Simulation summary

triclinic Mg2V2O7 (magnesium pyrovanadate) [P-1, no. 2], -1.5% isotropic strain within the (001) plane by r²SCAN -> volume 11.9 Å³ per atom [experimental value: unstrained Mg2V2O7 (P-1): volume = 12.13 Å³/atom (diffraction)]
rock-salt MgSe [Fm-3m], -1% biaxial strain in the (001) plane by WC -> volume 20.0 Å³ per atom
tetragonal cesium rubidium cadmium bromide CsRb2CdBr5 [I4/mcm, no. 140] by r2SCAN+rVV10 -> volume 36.1 Å³ per atom
orthorhombic lead zirconium titanium oxide Pb3ZrTi2O9 [Cmmm, no. 65], under an applied pressure of 6 GPa by PET-MAD-S 1.6 (machine-learned potential) -> volume 12.5 Å³ per atom
tetragonal Al2 Mg1 Mn1 Rh2 Ti2 [P-4m2, no. 115] by r²SCAN -> volume 14.8 Å³ per atom
hexagonal yttrium gold oxide YAuO2 [P63/mmc, no. 194] by r²SCAN -> volume 16.5 Å³ per atom
hexagonal intermetallic YTi3 [P63/mmc, no. 194] by r²SCAN -> volume 20.8 Å³ per atom
orthorhombic intermetallic Sr5ZnIn2 [Pbam, no. 55] by r²SCAN -> volume 36.4 Å³ per atom
orthorhombic ordered Hf0.125Zr0.75Ti0.125 [Amm2, no. 38] by r²SCAN -> volume 22.6 Å³ per atom
orthorhombic F2 N1 Ta1 [Pbca, no. 61] by r2SCAN+rVV10 -> volume 11.8 Å³ per atom
tetragonal ordered K3Zn0.5Cd0.5H5 [I-42m, no. 121], -1% isotropic strain within the (001) plane by PET-OMat-S (machine-learned potential) -> volume 18.4 Å³ per atom
trigonal Ag3 Na3 Ni1 O6 Zn2 [P31m, no. 157] by PBEsol -> volume 13.1 Å³ per atom
tetragonal cobalt scandium oxide Co2Sc2O7 [I41/a, no. 88] by r2SCAN+U -> volume 9.7 Å³ per atom
tetragonal ordered SrPt2Ga1.5Al0.5 [P-4m2, no. 115], +2% axial strain in the [001] direction by r²SCAN -> volume 19.6 Å³ per atom
rhombohedral Ge2 Nb1 O6 [R-3m, no. 166] by r²SCAN -> volume 11.9 Å³ per atom
rhombohedral ordered TiPtGe0.5Si0.5 [R3m, no. 160] by HSE06 -> volume 17.0 Å³ per atom
Sn2GeSi [Pmm2] by GFN1-xTB (tight binding) -> volume 27.6 Å³ per atom
trigonal barium disilicide [P-3m1, no. 164], +1.2% axial strain in the [0001] direction by PET-OMat-S (machine-learned potential) -> volume 25.9 Å³ per atom [experimental value: unstrained BaSi2 (P-3m1): volume = 25.20 Å³/atom (diffraction)]
La2Ir4InSi3 [P-4m2] by r²SCAN -> volume 18.5 Å³ per atom
α-As2Te3 [C2/m], +3% uniaxial strain along [001] by r2SCAN+D3(BJ) -> volume 29.6 Å³ per atom [experimental value: unstrained As2Te3 (C2/m): volume = 28.47 Å³/atom (diffraction)]
CaZrO3 [R3c] by r²SCAN -> volume 13.2 Å³ per atom [experimental value: CaZrO3 (Pm-3m): volume = 12.99 Å³/atom (diffraction)]
monoclinic intermetallic ScCr2W3 [Cm, no. 8] by HSE06 -> volume 14.9 Å³ per atom
CsScCdBr6 [P312] by HSE06 -> volume 39.7 Å³ per atom
orthorhombic InS (indium monosulfide) [Pnnm, no. 58], -4.5% isotropic strain within the (010) plane by PET-MAD-S 1.6 (machine-learned potential) -> volume 23.0 Å³ per atom [experimental value: unstrained InS (Pnnm): volume = 23.29 Å³/atom (diffraction)]
CaZnAsN [P4/nmm] by HSE03 -> volume 17.5 Å³ per atom
orthorhombic intermetallic TaVNi8 [Pmmm, no. 47] by r²SCAN -> volume 11.4 Å³ per atom
tetragonal intermetallic VAg3 [I4/mmm, no. 139] by MACE-MPA-0 (machine-learned potential) (remark: not the ground state) -> volume 17.5 Å³ per atom
rhombohedral silver chromium telluride AgCrTe2 [R-3m, no. 166] by HSE06 -> volume 29.1 Å³ per atom
Mg4HgO5 [R-3m] by r²SCAN -> volume 10.7 Å³ per atom
rhombohedral terbium aluminum hydride TbAlH6 [R-3m, no. 166] by r²SCAN -> volume 8.4 Å³ per atom
cubic C3H3LiMnO6 [P213, no. 198] by r2SCAN+U+rVV10 -> volume 11.6 Å³ per atom
hexagonal intermetallic TiTaAl [P63/mmc, no. 194] by PET-MAD-S 1.6 (machine-learned potential) -> volume 16.6 Å³ per atom